Simulation summary

According to r2SCAN, tetragonal MoCr₄Ta₅ [No. 123] has a K0 of 231 GPa. According to DD-RSH-CAM, H vacancy in Rb4Mg3H10 [Cmce] (site 8f at 0 0.24 0.36) has a trap level Et − Ev (+/0) of 3.75 eV, a trap depth Ec − Et (+/0) of 2.31 eV, a trap level Et − Ev (0/-) of 4.90 eV and a trap depth Ec − Et (0/-) of 1.16 eV. According to r2SCAN+rVV10 shifted to the HSE06 gap, RbTl3Np2Se6 [C2/m] has a long-wavelength refractive index of 2.81, an ε_inf of 7.90, a refractive index at a wavelength of 589 nm of 2.90, a birefringence Δn at long wavelengths of 0.377, a double refraction for 589 nm light of 0.272 and a threshold energy for direct absorption of 1 per micrometer of 1.28 eV. According to r2SCAN, orthorhombic Ni₂GeTe [No. 59] has a magnitude of the Ge quadrupole coupling constant of 25.6 MHz, a frequency of the uppermost Ge NQR line of 4.00 MHz, a tellurium electric field gradient (Vzz) of -5.12 ×10²¹ V/m² and a tellurium electric field gradient (EFG) asymmetry parameter of 0.26. At the r2SCAN+U level, orthorhombic PuAg₂F₆ [No. 71] shows a mean atomic volume of 15.0 Å³/atom. At the r2SCAN+rVV10 level, monoclinic Ba₄TeSeI₂ [No. 10] shows a phonon free energy at 50 K of 14 meV per atom, a phonon free energy at 100 K of 5 meV per atom, a phonon free energy at 200 K of -29 meV per atom, a phonon free energy at 298 K of -74 meV per atom, a phonon free energy at 600 K of -259 meV per atom and a phonon free energy at 1000 K of -564 meV per atom. At the r2SCAN level, tetragonal Rh₆MoSc [No. 123] shows a ρ × λ (worst axis) of 11.5 ×10⁻¹⁶ Ω m². At the r2SCAN level, the (100) surface plane of L21 InCu₂Sm (terminated by 2 Cu over SmIn) shows an E_vac − EF of 3.94 eV. As measured, Zn3N2 (cubic anti-bixbyite, Ia-3) has an optical gap of 1.31 eV (film, optical transmittance and reflectance). At the HSE06 level, cubic zinc nitride (Zn₃N₂) [No. 206] shows a computed direct gap Eg^dir of 0.92 eV. At the r2SCAN+rVV10 level, a gold(100)/triclinic HZO(110) [baddeleyite (110)] junction shows a shortest nearest-neighbor distance across the interface of 2.37 Å and an interface dipole Δ of 0.902 eV. According to PBEsol on HSE06 bands+SOC, holes in tetragonal platinum(II) sulfide (PtS) [No. 131] (remark: Along at least one direction, the mobility isn't converged) has a charge-carrier drift mobility μ at a temperature of 300 K of 400 cm2/V·s, a μw (300 K) of 250 cm2/V·s, a diffusion coefficient D at 300 K of 10 cm²/s, a transport relaxation time τ at 300 K of 140 fs, a m*_cond(300 K) of 0.60 m_e and a total DOS mass md* at T = 300 K of 0.75 m_e. At the r2SCAN with HSE06 band edges level, the V_O defect in tetragonal PrNaO₂ [No. 141] (remark: further charges may be stable; 4f levels left out) shows a trap level Et − Ev (2+/+) of 2.36 eV, a trap depth Ec − Et (2+/+) of 2.38 eV, a trap level Et − Ev (+/0) of 3.69 eV and a trap depth Ec − Et (+/0) of 1.05 eV.